ZnHg3Se2STe [Pm] was studied in GGA-PBEsol, where its shear modulus (Hill average) equals 15.72 GPa, its Young's modulus (Hill average) equals 42.82 GPa, its highest zone-centre vibration of the computed cell equals 282.3 cm⁻¹, its energy of mixing from Hg4Se2STe and Zn4Se2STe in the Pm structure equals 6.345 meV/atom, its Poisson's ratio (Hill average) equals 0.362 and its longitudinal speed of sound in a polycrystal equals 3.130 km/s.
Within MACE-MPA-0 (machine-learned potential), La2Y2LuP5 [C2/m] is found to have a shear modulus (Hill average) of 53.27 GPa, a Young's modulus (Hill average) of 130.7 GPa, a highest zone-centre vibration of the computed cell of 269.4 cm⁻¹, a Poisson's ratio (Hill average) of 0.227, a longitudinal speed of sound in a polycrystal of 5.311 km/s and a transverse speed of sound in a polycrystal of 3.158 km/s.
Within GFN1-xTB (tight binding), AlB3PNAs2 [Cm] is found to have a shear modulus (Hill average) of 79.33 GPa, a Young's modulus (Hill average) of 199.2 GPa, a highest zone-centre vibration of the computed cell of 708.6 cm⁻¹, a Poisson's ratio (Hill average) of 0.255, a Vickers hardness (empirical estimate) of 11.98 GPa and a longitudinal speed of sound in a polycrystal of 7.600 km/s.
B2 RuTi [Pm-3m] was studied in PET-OMAD-S (machine-learned potential), where its shear modulus (Hill average) equals 103.1 GPa, its Young's modulus (Hill average) equals 265.0 GPa, its elastic constant C11 equals 396.4 GPa, its elastic constant C12 equals 110.9 GPa, its elastic constant C44 equals 82.69 GPa and its highest zone-centre vibration of the computed cell equals 282.3 cm⁻¹.
Within SevenNet-0 (machine-learned potential), CdIn4P4Se [R3m] is found to have a shear modulus (Hill average) of 24.26 GPa, a Young's modulus (Hill average) of 63.27 GPa, an elastic constant C11 of 90.74 GPa, an elastic constant C12 of 36.06 GPa, an elastic constant C13 of 33.89 GPa and an elastic constant C33 of 94.77 GPa.
Within PET-OMat-S (machine-learned potential), HfSnGe2O8 [P2/m] is found to have a shear modulus (Hill average) of 97.92 GPa, a Young's modulus (Hill average) of 251.7 GPa, a Poisson's ratio (Hill average) of 0.285, a longitudinal speed of sound in a polycrystal of 6.802 km/s, a transverse speed of sound in a polycrystal of 3.729 km/s and an elastic Debye temperature of 553.0 K.
SrNi4O8 [R-3m] was studied in PET-OMat-S (machine-learned potential) (remark: doubtful: the cell is unstable against strain in DFT), where its shear modulus (Hill average) equals 43.20 GPa, its Young's modulus (Hill average) equals 110.9 GPa, its elastic constant C11 equals 208.4 GPa, its elastic constant C12 equals 56.91 GPa, its elastic constant C13 equals 32.56 GPa and its elastic constant C33 equals 131.7 GPa.
Sc4SeS3Cl4 [Fmm2] was studied in rVV10, where its shear modulus (Hill average) equals 20.79 GPa, its Young's modulus (Hill average) equals 51.71 GPa, its highest zone-centre vibration of the computed cell equals 327.5 cm⁻¹, its energy of mixing from ScSCl and ScSeCl in the Pmmn structure equals 4.018 meV/atom and its Poisson's ratio (Hill average) equals 0.243.
Within r²SCAN, SrAuO2 [C2/m] is found to have a shear modulus (Hill average) of 34.83 GPa, a Young's modulus (Hill average) of 92.88 GPa, a Poisson's ratio (Hill average) of 0.333, a longitudinal speed of sound in a polycrystal of 4.103 km/s and a transverse speed of sound in a polycrystal of 2.052 km/s.
LiAgIn2Se2S2 [C2] was studied in MACE-MPA-0+D3(BJ) (machine-learned potential), where its shear modulus (Hill average) equals 13.36 GPa, its Young's modulus (Hill average) equals 36.43 GPa, its highest zone-centre vibration of the computed cell equals 396.1 cm⁻¹, its energy of mixing from LiAgIn2S4 and LiAgIn2Se4 in the I-4 structure equals 2.935 meV/atom, its Poisson's ratio (Hill average) equals 0.364 and its longitudinal speed of sound in a polycrystal equals 3.628 km/s.
Within r²SCAN, Ba2Ag2BiSb [P-6m2] ((1+1) SL) is found to have a shear modulus (Hill average) of 26.54 GPa, a Young's modulus (Hill average) of 65.46 GPa, a highest zone-centre vibration of the computed cell of 131.4 cm⁻¹, a Poisson's ratio (Hill average) of 0.233, a longitudinal speed of sound in a polycrystal of 3.311 km/s and a transverse speed of sound in a polycrystal of 1.953 km/s.
Within GGA-PBEsol, Ga4PAs2Sb [R3m] is found to have a shear modulus (Hill average) of 38.32 GPa, a Young's modulus (Hill average) of 96.27 GPa, an elastic constant C11 of 120.9 GPa, an elastic constant C12 of 42.54 GPa, an elastic constant C13 of 32.43 GPa and an elastic constant C33 of 135.5 GPa.
joséite-B (Bi4Te2S) was studied in rVV10, where its shear modulus (Hill average) equals 19.31 GPa, its Young's modulus (Hill average) equals 49.25 GPa, its elastic constant C11 equals 73.22 GPa, its elastic constant C12 equals 23.47 GPa, its elastic constant C13 equals 26.22 GPa and its elastic constant C33 equals 41.62 GPa.
IrHgS4 [P2/m] was studied in PET-MAD-S 1.6 (machine-learned potential), where its shear modulus (Hill average) equals 31.55 GPa, its Young's modulus (Hill average) equals 79.98 GPa, its Poisson's ratio (Hill average) equals 0.267, its longitudinal speed of sound in a polycrystal equals 3.694 km/s, its transverse speed of sound in a polycrystal equals 2.082 km/s and its elastic Debye temperature equals 254.8 K.
Within vdW-DF-C09, Ca4ZnCdN4 [Cmmm] is found to have a shear modulus (Hill average) of 49.45 GPa, a Young's modulus (Hill average) of 125.0 GPa, a highest zone-centre vibration of the computed cell of 630.2 cm⁻¹, an energy of mixing from Ca2ZnN2 and Ca2CdN2 in the I4/mmm structure of 6.699 meV/atom, a Poisson's ratio (Hill average) of 0.264 and a longitudinal speed of sound in a polycrystal of 6.178 km/s.
LaMn2AlGaB [P4mm] was studied in r²SCAN (remark: doubtful), where its shear modulus (Hill average) equals 69.33 GPa, its Young's modulus (Hill average) equals 166.4 GPa, its elastic constant C11 equals 206.4 GPa, its elastic constant C12 equals 17.99 GPa, its elastic constant C13 equals 50.06 GPa and its elastic constant C33 equals 184.2 GPa.
Within MACE-MPA-0 (machine-learned potential), SrCoNiP2 [C2] is found to have a shear modulus (Hill average) of 32.55 GPa, a Young's modulus (Hill average) of 84.99 GPa, a highest zone-centre vibration of the computed cell of 325.3 cm⁻¹, an energy relative to the I-4m2 order of -7.081 meV/atom, a Poisson's ratio (Hill average) of 0.306 and a longitudinal speed of sound in a polycrystal of 4.721 km/s.
Sr2Ni3 [P-3m1] was studied in SevenNet-l3i5 (machine-learned potential), where its shear modulus (Hill average) equals 21.94 GPa, its Young's modulus (Hill average) equals 58.31 GPa, its elastic constant C11 equals 124.8 GPa, its elastic constant C12 equals 68.49 GPa, its elastic constant C13 equals 12.38 GPa and its elastic constant C33 equals 95.64 GPa.
Within MACE-MPA-0 (machine-learned potential), Cu2CdSiS2Se2 [Fmm2] is found to have a shear modulus (Hill average) of 22.73 GPa, a Young's modulus (Hill average) of 60.79 GPa, a Poisson's ratio (Hill average) of 0.337, a longitudinal speed of sound in a polycrystal of 4.413 km/s, a transverse speed of sound in a polycrystal of 2.187 km/s and an elastic Debye temperature of 263.3 K.
Within MACE-MPA-0 (machine-learned potential), Ba2YLuO5 [P1] is found to have a shear modulus (Hill average) of 40.74 GPa, a Young's modulus (Hill average) of 106.1 GPa, a highest zone-centre vibration of the computed cell of 608.6 cm⁻¹, an energy of mixing from Ba2Lu2O5 and Ba2Y2O5 in the Ima2 structure of -0.519 meV/atom, a Poisson's ratio (Hill average) of 0.302 and a longitudinal speed of sound in a polycrystal of 4.852 km/s.
Within GGA-PBEsol, Ni2AuIn [P4/mmm] is found to have a shear modulus (Hill average) of 68.27 GPa, a Young's modulus (Hill average) of 180.7 GPa, a Drude plasma energy (mean over directions) of 3.558 eV, a Drude plasma energy (in the basal plane) of 3.183 eV, a Drude plasma energy (along c) of 4.210 eV and a resistivity times mean free path, ρλ (mean over directions) of 21.32 10⁻¹⁶ Ω m².
Within GGA-PBEsol, Tl3MnCl5 [I4/mcm] is found to have a shear modulus (Hill average) of 8.63 GPa, a Young's modulus (Hill average) of 22.76 GPa, an elastic constant C11 of 29.42 GPa, an elastic constant C12 of 13.32 GPa, an elastic constant C13 of 18.35 GPa and an elastic constant C33 of 30.06 GPa.
Within HSE, sodium titanium disulfide [P-3m1] is found to have a shear modulus (Hill average) of 43.24 GPa, a Young's modulus (Hill average) of 107.2 GPa, an elastic constant C11 of 136.6 GPa, an elastic constant C12 of 40.78 GPa, an elastic constant C13 of 33.12 GPa and an elastic constant C33 of 131.5 GPa.
Within PET-OMAD-S (machine-learned potential), IrGe [Pnma] is found to have a shear modulus (Hill average) of 63.36 GPa, a Young's modulus (Hill average) of 170.4 GPa, a Poisson's ratio (Hill average) of 0.345, a longitudinal speed of sound in a polycrystal of 4.325 km/s, a transverse speed of sound in a polycrystal of 2.105 km/s and an elastic Debye temperature of 283.1 K. Experimentally, it has a Debye temperature of 160 K (polycrystal, calorimetric, T^3 term of normal-state low-temperature heat capacity).
Sr2Ir3Rh [R-3m] was studied in PET-OMat-S (machine-learned potential), where its shear modulus (Hill average) equals 43.17 GPa, its Young's modulus (Hill average) equals 116.9 GPa, its elastic constant C11 equals 189.8 GPa, its elastic constant C12 equals 120.0 GPa, its elastic constant C13 equals 96.74 GPa and its elastic constant C33 equals 194.6 GPa.
Ta5Pt [Cmmm] was studied in PET-OMat-S (machine-learned potential), where its shear modulus (Hill average) equals 62.07 GPa, its Young's modulus (Hill average) equals 169.1 GPa, its Poisson's ratio (Hill average) equals 0.362, its longitudinal speed of sound in a polycrystal equals 4.080 km/s, its transverse speed of sound in a polycrystal equals 1.898 km/s and its elastic Debye temperature equals 244.3 K.
silver metaphosphate [R-3] was studied in PET-OMat-S (machine-learned potential), where its shear modulus (Hill average) equals 48.10 GPa, its Young's modulus (Hill average) equals 127.3 GPa, its elastic constant C11 equals 319.6 GPa, its elastic constant C12 equals 114.5 GPa, its elastic constant C13 equals 47.65 GPa and its elastic constant C33 equals 138.5 GPa.
SrInO6I [P312] was studied in PET-MAD-S 1.6 (machine-learned potential), where its shear modulus (Hill average) equals 40.25 GPa, its Young's modulus (Hill average) equals 104.5 GPa, its elastic constant C11 equals 200.2 GPa, its elastic constant C12 equals 100.8 GPa, its elastic constant C13 equals 49.72 GPa and its elastic constant C33 equals 81.40 GPa.
HgCu2SiS2Se2 [Fmm2] was studied in PET-OMAD-S (machine-learned potential), where its shear modulus (Hill average) equals 24.11 GPa, its Young's modulus (Hill average) equals 65.08 GPa, its Poisson's ratio (Hill average) equals 0.349, its longitudinal speed of sound in a polycrystal equals 4.201 km/s, its transverse speed of sound in a polycrystal equals 2.022 km/s and its elastic Debye temperature equals 247.9 K.
Zr8Pt2CuNi [I4/mmm] was studied in EAM (force field), where its shear modulus (Hill average) equals 33.82 GPa, its Young's modulus (Hill average) equals 92.61 GPa, its highest zone-centre vibration of the computed cell equals 221.9 cm⁻¹, its energy of mixing from Zr4PtCu and Zr4PtNi in the P4/mmm structure equals 0.887 meV/atom, its Poisson's ratio (Hill average) equals 0.369 and its longitudinal speed of sound in a polycrystal equals 4.315 km/s.
Within GGA-PBEsol, NaSbSe2 [C2/c] (with the lattice vectors of NaSbS2) is found to have a shear modulus (Hill average) of 22.93 GPa, a Young's modulus (Hill average) of 57.56 GPa, a Poisson's ratio (Hill average) of 0.255, a longitudinal speed of sound in a polycrystal of 3.574 km/s, a transverse speed of sound in a polycrystal of 2.049 km/s and an elastic Debye temperature of 238.3 K.
Within EAM (force field), TiMo15 [Pm-3m] is found to have a shear modulus (Hill average) of 118.2 GPa, a Young's modulus (Hill average) of 306.1 GPa, an elastic constant C11 of 421.7 GPa, an elastic constant C12 of 162.8 GPa, an elastic constant C44 of 111.2 GPa and a Poisson's ratio (Hill average) of 0.295.